DFT results

According to PBEsol+DMFT, cubic Cr3Si [#225] has a linear specific heat coefficient γ of 16.548 mJ/(mol K²).

According to PBEsol+DMFT, tetragonal Al2CuCoRh2Ti2 [#115] has a linear specific heat coefficient γ of 28.912 mJ/(mol K²).

According to PBEsol+DMFT, tetragonal Rh2TaHf3 [#123] has a linear specific heat coefficient γ of 8.880 mJ/(mol K²).

At the PBEsol+DMFT level, AlTi2N MAX phase shows a linear specific heat coefficient γ of 5.608 mJ/(mol K²). Experimentally, AlTi2N (P63/mmc) has a Sommerfeld coefficient of 5.92 mJ/(mol K²) (MAX phase, low-temperature heat capacity).

At the PBEsol+DMFT level, V2TiMoS8 [Pmm2] shows a linear specific heat coefficient γ of 35.20 mJ/(mol K²).

According to PBEsol+DMFT, orthorhombic SnAl2GaCo4 [#47] has a linear specific heat coefficient γ of 34.064 mJ/(mol K²).

At the PBEsol+DMFT level, cubic PtCoHf6 [#200] shows a linear specific heat coefficient γ of 26.448 mJ/(mol K²).

According to PBEsol+DMFT, trigonal NbTa2Hf9O3 [#164] (-0.75% [0001] uniaxial strain) has a linear specific heat coefficient γ of 20.40 mJ/(mol K²).

According to PBEsol+DMFT, the (11-20) surface of hexagonal CoRu2Mo [#187] (film thickness 5.4 Å) has a linear specific heat coefficient γ of 50.56 mJ/(mol K²).

According to PBEsol+DMFT, orthorhombic Ni3S [#63] (keeping the Pd3S lattice) has a linear specific heat coefficient γ of 170.48 mJ/(mol K²).

According to PBEsol+DMFT, trigonal ordered Hf0.5Zr0.5RuN2 [#156] has a linear specific heat coefficient γ of 3.504 mJ/(mol K²).

At the PBEsol+DMFT level, tetragonal Co2LaB2 [#139] shows a linear specific heat coefficient γ of 5.910 mJ/(mol K²).

According to PBEsol+DMFT, cubic Co [#223] has a linear specific heat coefficient γ of 22.13 mJ/(mol K²). In the lab, Co (P63/mmc) shows a Sommerfeld coefficient of 4.5 mJ/(mol K²).

According to PBEsol+DMFT, orthorhombic VTa2N3 [#38] has a linear specific heat coefficient γ of 0.936 mJ/(mol K²).

According to PBEsol+DMFT, hexagonal ordered Mo2BSn0.5Ge0.5 [#187] has a linear specific heat coefficient γ of 4.720 mJ/(mol K²).

At the PBEsol+DMFT level, hexagonal CoFe3Nb2 [#194] shows a linear specific heat coefficient γ of 31.224 mJ/(mol K²).

At the PBEsol+DMFT level, the (11-20) surface of rhombohedral CuNi3 [#166] (film thickness 3.7 Å) shows a linear specific heat coefficient γ of 131.52 mJ/(mol K²).

According to PBEsol+DMFT, orthorhombic Cu4NiCo3 [#42] has a linear specific heat coefficient γ of 170.16 mJ/(mol K²).

At the PBEsol+DMFT level, the (110) surface of CoPtNi2Al4 [P4mm] (4.1 Å film) shows a linear specific heat coefficient γ of 52.888 mJ/(mol K²).

At the PBEsol+DMFT level, monoclinic Sn2Au3Co3 [#6] (+2% [010] uniaxial strain) shows a linear specific heat coefficient γ of 43.752 mJ/(mol K²).

According to PBEsol+DMFT, tetragonal In4Cu3Co [#123] has a linear specific heat coefficient γ of 16.568 mJ/(mol K²).

According to PBEsol+DMFT, tetragonal NiPtIr2 [#119] has a linear specific heat coefficient γ of 15.104 mJ/(mol K²).

According to PBEsol+DMFT, tetragonal Co3Ti2Sc [#123] has a linear specific heat coefficient γ of 25.200 mJ/(mol K²).

According to PBEsol+DMFT, W3RhAl4 [Cmmm] has a linear specific heat coefficient γ of 9.880 mJ/(mol K²).

At the PBEsol+DMFT level, CaRuO3 [R-3c] shows a linear specific heat coefficient γ of 23.790 mJ/(mol K²). Experimentally, CaRuO3 (Pnma) has a Sommerfeld coefficient of 73 mJ/(mol K²) (from the specific heat).

According to PBEsol+DMFT, cubic Co4NbLu [#216] has a linear specific heat coefficient γ of 25.086 mJ/(mol K²).

According to PBEsol+DMFT, CoPdNi3 [R3m] has a linear specific heat coefficient γ of 94.85 mJ/(mol K²).

At the PBEsol+DMFT level, MnGa4 [Im-3m] (+2% biaxial strain in the (111) plane, other dimensions held) shows a linear specific heat coefficient γ of 21.010 mJ/(mol K²). Measurements on MnGa4 (Im-3m) find a Sommerfeld coefficient of 9.15 mJ/(mol K²) (at low temperatures, by relaxation calorimetry, on several crystals glued together).

According to PBEsol+DMFT, orthorhombic AlCo2Nd2 [#71] (5 GPa) has a linear specific heat coefficient γ of 10.375 mJ/(mol K²).

According to PBEsol+DMFT, monoclinic NiCaBa [#11] (-1% [100] uniaxial strain) has a linear specific heat coefficient γ of 3.861 mJ/(mol K²).

At the PBEsol+DMFT level, RuIr2Ge [Fm-3m] shows a linear specific heat coefficient γ of 33.080 mJ/(mol K²).

According to PBEsol+DMFT, TiAlC2 [P4/mmm] has a linear specific heat coefficient γ of 5.372 mJ/(mol K²).